At the r2SCAN level, Mg4Pd3Ag (R-3m) (remark: metallic, and in good metals electrons carry most of the heat) shows a K/G of 2.99, a v_l of 4.51 km s⁻¹, a S-wave velocity V_S of 2.17 km s⁻¹, a v_m of 2.44 km s⁻¹, a Debye temperature (Θ_D) of 287 K and a minimum phonon thermal conductivity of 0.77 W/m·K.
According to r2SCAN, ZrWB2 (Amm2) (remark: metallic, and in good metals electrons carry most of the heat) has a K/G of 1.37, a v_l of 6.89 km s⁻¹, a S-wave velocity V_S of 4.20 km s⁻¹, a v_m of 4.63 km s⁻¹, a Debye temperature (Θ_D) of 608 K and a minimum phonon thermal conductivity of 1.7 W/m·K.
According to r2SCAN, Hf5Fe4Pt (P4/mmm) (remark: metallic, and in good metals electrons carry most of the heat) has a K/G of 2.25, a v_l of 4.35 km s⁻¹, a S-wave velocity V_S of 2.30 km s⁻¹, a v_m of 2.57 km s⁻¹, a Debye temperature (Θ_D) of 302 K and a minimum phonon thermal conductivity of 0.78 W/m·K.
According to r2SCAN, SrAu2SnGe (P4/nmm) (remark: metallic, and in good metals electrons carry most of the heat) has a K/G of 2.99, a v_l of 3.35 km s⁻¹, a S-wave velocity V_S of 1.61 km s⁻¹, a v_m of 1.81 km s⁻¹, a Debye temperature (Θ_D) of 189 K and a minimum phonon thermal conductivity of 0.45 W/m·K.
At the r2SCAN level, Zr2TiZn (P4/mmm) (remark: metallic, and in good metals electrons carry most of the heat) shows a K/G of 2.02, a v_l of 5.00 km s⁻¹, a S-wave velocity V_S of 2.73 km s⁻¹, a v_m of 3.04 km s⁻¹, a Debye temperature (Θ_D) of 338 K and a minimum phonon thermal conductivity of 0.81 W/m·K.
According to r2SCAN, Sr2Zn4Ge3Bi (P-4m2) (remark: metallic, and in good metals electrons carry most of the heat) has a K/G of 2.35, a v_l of 3.78 km s⁻¹, a S-wave velocity V_S of 1.97 km s⁻¹, a v_m of 2.21 km s⁻¹, a Debye temperature (Θ_D) of 234 K and a minimum phonon thermal conductivity of 0.55 W/m·K.
According to r2SCAN, AgCu5F12 (P-1) has a K/G of 2.98, a v_l of 4.67 km s⁻¹, a S-wave velocity V_S of 2.25 km s⁻¹, a v_m of 2.53 km s⁻¹, a Debye temperature (Θ_D) of 328 K and a minimum phonon thermal conductivity of 0.97 W/m·K.
At the r2SCAN level, CuAuGa (Ama2) (remark: metallic, and in good metals electrons carry most of the heat) shows a K/G of 5.71, a v_l of 3.55 km s⁻¹, a S-wave velocity V_S of 1.34 km s⁻¹, a v_m of 1.52 km s⁻¹, a Debye temperature (Θ_D) of 184 K and a minimum phonon thermal conductivity of 0.57 W/m·K.
At the r2SCAN level, LaNiIn6 (P4/mmm) (remark: metallic, and in good metals electrons carry most of the heat) shows a K/G of 2.26, a v_l of 3.70 km s⁻¹, a S-wave velocity V_S of 1.95 km s⁻¹, a v_m of 2.18 km s⁻¹, a Debye temperature (Θ_D) of 225 K and a minimum phonon thermal conductivity of 0.51 W/m·K.
At the r²SCAN+U level, Li2FeSiO4 (Pmn2_1) shows a K/G of 2.03, a v_l of 7.04 km s⁻¹, a S-wave velocity V_S of 3.84 km s⁻¹, a v_m of 4.28 km s⁻¹, a Debye temperature (Θ_D) of 587 K and a minimum phonon thermal conductivity of 1.7 W/m·K.
At the r2SCAN level, Zr2Mo3Mn (R-3m) (remark: metallic, and in good metals electrons carry most of the heat) shows a K/G of 2.58, a v_l of 5.58 km s⁻¹, a S-wave velocity V_S of 2.82 km s⁻¹, a v_m of 3.16 km s⁻¹, a Debye temperature (Θ_D) of 361 K and a minimum phonon thermal conductivity of 0.92 W/m·K.
At the r2SCAN level, FePt6Cu (P4/mmm) (remark: metallic, and in good metals electrons carry most of the heat) shows a K/G of 2.89, a v_l of 4.42 km s⁻¹, a S-wave velocity V_S of 2.15 km s⁻¹, a v_m of 2.42 km s⁻¹, a Debye temperature (Θ_D) of 295 K and a minimum phonon thermal conductivity of 0.82 W/m·K.
At the r2SCAN level, Mn5Al (Cmmm) (remark: metallic, and in good metals electrons carry most of the heat) shows a K/G of 1.72, a v_l of 5.19 km s⁻¹, a S-wave velocity V_S of 2.97 km s⁻¹, a v_m of 3.30 km s⁻¹, a Debye temperature (Θ_D) of 401 K and a minimum phonon thermal conductivity of 1.0 W/m·K.
At the r²SCAN+rVV10 level, BaInAlTe4 (P4/nbm) shows a K/G of 1.77, a v_l of 2.90 km s⁻¹, a S-wave velocity V_S of 1.65 km s⁻¹, a v_m of 1.83 km s⁻¹, a Debye temperature (Θ_D) of 164 K and a minimum phonon thermal conductivity of 0.31 W/m·K.
According to r2SCAN, BaSr2Zn3 (P4/mmm) (remark: metallic, and in good metals electrons carry most of the heat) has a K/G of 1.50, a v_l of 3.29 km s⁻¹, a S-wave velocity V_S of 1.96 km s⁻¹, a v_m of 2.17 km s⁻¹, a Debye temperature (Θ_D) of 206 K and a minimum phonon thermal conductivity of 0.41 W/m·K.
At the r2SCAN level, LaCoSn (C2/m) (remark: metallic, and in good metals electrons carry most of the heat) shows a K/G of 1.90, a v_l of 3.48 km s⁻¹, a S-wave velocity V_S of 1.93 km s⁻¹, a v_m of 2.15 km s⁻¹, a Debye temperature (Θ_D) of 224 K and a minimum phonon thermal conductivity of 0.50 W/m·K.
According to r²SCAN+rVV10, C10H8O6Zn (C2/c) has a K/G of 2.42, a v_l of 3.43 km s⁻¹, a S-wave velocity V_S of 1.77 km s⁻¹, a v_m of 1.98 km s⁻¹, a Debye temperature (Θ_D) of 274 K and a minimum phonon thermal conductivity of 0.84 W/m·K.
At the r²SCAN+rVV10 level, CaInTe2 (P4/mmm) (remark: metallic, and in good metals electrons carry most of the heat) shows a K/G of 2.19, a v_l of 3.61 km s⁻¹, a S-wave velocity V_S of 1.93 km s⁻¹, a v_m of 2.15 km s⁻¹, a Debye temperature (Θ_D) of 204 K and a minimum phonon thermal conductivity of 0.42 W/m·K.
At the r2SCAN level, CaAl4O7 (C2/c) shows a K/G of 2.52, a v_l of 8.06 km s⁻¹, a S-wave velocity V_S of 4.10 km s⁻¹, a v_m of 4.60 km s⁻¹, a Debye temperature (Θ_D) of 591 K and a minimum phonon thermal conductivity of 1.7 W/m·K.
At the r²SCAN+rVV10 level, KGdTe4 (P4/nbm) shows a K/G of 1.54, a v_l of 3.14 km s⁻¹, a S-wave velocity V_S of 1.85 km s⁻¹, a v_m of 2.05 km s⁻¹, a Debye temperature (Θ_D) of 189 K and a minimum phonon thermal conductivity of 0.36 W/m·K.
According to r2SCAN, MgIrGa4 (Pmma) (remark: metallic, and in good metals electrons carry most of the heat) has a K/G of 2.34, a v_l of 4.37 km s⁻¹, a S-wave velocity V_S of 2.28 km s⁻¹, a v_m of 2.55 km s⁻¹, a Debye temperature (Θ_D) of 294 K and a minimum phonon thermal conductivity of 0.75 W/m·K.
At the r2SCAN level, MgBeSe2 (Cm) shows a K/G of 2.11, a v_l of 5.22 km s⁻¹, a S-wave velocity V_S of 2.81 km s⁻¹, a v_m of 3.14 km s⁻¹, a Debye temperature (Θ_D) of 336 K and a minimum phonon thermal conductivity of 0.78 W/m·K.
At the r2SCAN level, Mg5NiAg4 (P4/mmm) (remark: metallic, and in good metals electrons carry most of the heat) shows a K/G of 2.44, a v_l of 4.42 km s⁻¹, a S-wave velocity V_S of 2.28 km s⁻¹, a v_m of 2.55 km s⁻¹, a Debye temperature (Θ_D) of 294 K and a minimum phonon thermal conductivity of 0.75 W/m·K.
At the r2SCAN level, Ni5Ir (C2/m) (remark: metallic, and in good metals electrons carry most of the heat) shows a K/G of 2.24, a v_l of 5.63 km s⁻¹, a S-wave velocity V_S of 2.98 km s⁻¹, a v_m of 3.33 km s⁻¹, a Debye temperature (Θ_D) of 442 K and a minimum phonon thermal conductivity of 1.3 W/m·K.
At the r²SCAN+U+rVV10 level, CaMn5Cl12 (C2/m) shows a K/G of 1.88, a v_l of 3.68 km s⁻¹, a S-wave velocity V_S of 2.05 km s⁻¹, a v_m of 2.29 km s⁻¹, a Debye temperature (Θ_D) of 237 K and a minimum phonon thermal conductivity of 0.53 W/m·K.
According to r2SCAN, La2Zn6Ga3 (P-62m) (remark: metallic, and in good metals electrons carry most of the heat) has a K/G of 2.20, a v_l of 4.18 km s⁻¹, a S-wave velocity V_S of 2.23 km s⁻¹, a v_m of 2.49 km s⁻¹, a Debye temperature (Θ_D) of 275 K and a minimum phonon thermal conductivity of 0.66 W/m·K.
At the r2SCAN level, CaFe4As3 (Pnma) (remark: metallic, and in good metals electrons carry most of the heat) shows a K/G of 1.83, a v_l of 4.57 km s⁻¹, a S-wave velocity V_S of 2.57 km s⁻¹, a v_m of 2.86 km s⁻¹, a Debye temperature (Θ_D) of 334 K and a minimum phonon thermal conductivity of 0.83 W/m·K. Experiment gives it a Debye temperature of 312 K (orthorhombic, single crystal, calorimetric, relaxation calorimetry).
According to r2SCAN, Mg2MnN2 (C2/m) has a K/G of 1.49, a v_l of 7.35 km s⁻¹, a S-wave velocity V_S of 4.37 km s⁻¹, a v_m of 4.84 km s⁻¹, a Debye temperature (Θ_D) of 632 K and a minimum phonon thermal conductivity of 1.7 W/m·K.
According to r2SCAN, Mn2Ge (P6_3/mmc) (remark: metallic, and in good metals electrons carry most of the heat) has a K/G of 1.96, a v_l of 4.57 km s⁻¹, a S-wave velocity V_S of 2.52 km s⁻¹, a v_m of 2.81 km s⁻¹, a Debye temperature (Θ_D) of 343 K and a minimum phonon thermal conductivity of 0.90 W/m·K.
According to r2SCAN, BaMg2NiGa (P4/mmm) (remark: metallic, and in good metals electrons carry most of the heat) has a K/G of 1.42, a v_l of 4.55 km s⁻¹, a S-wave velocity V_S of 2.74 km s⁻¹, a v_m of 3.03 km s⁻¹, a Debye temperature (Θ_D) of 315 K and a minimum phonon thermal conductivity of 0.68 W/m·K.
At the r²SCAN+rVV10 level, C4H6ClLiN2 (Pca2_1) shows a K/G of 2.17, a v_l of 3.38 km s⁻¹, a S-wave velocity V_S of 1.80 km s⁻¹, a v_m of 2.01 km s⁻¹, a Debye temperature (Θ_D) of 261 K and a minimum phonon thermal conductivity of 0.74 W/m·K.
According to r2SCAN, HfPd6Pt (P4/mmm) (remark: metallic, and in good metals electrons carry most of the heat) has a K/G of 3.00, a v_l of 4.58 km s⁻¹, a S-wave velocity V_S of 2.20 km s⁻¹, a v_m of 2.47 km s⁻¹, a Debye temperature (Θ_D) of 295 K and a minimum phonon thermal conductivity of 0.81 W/m·K.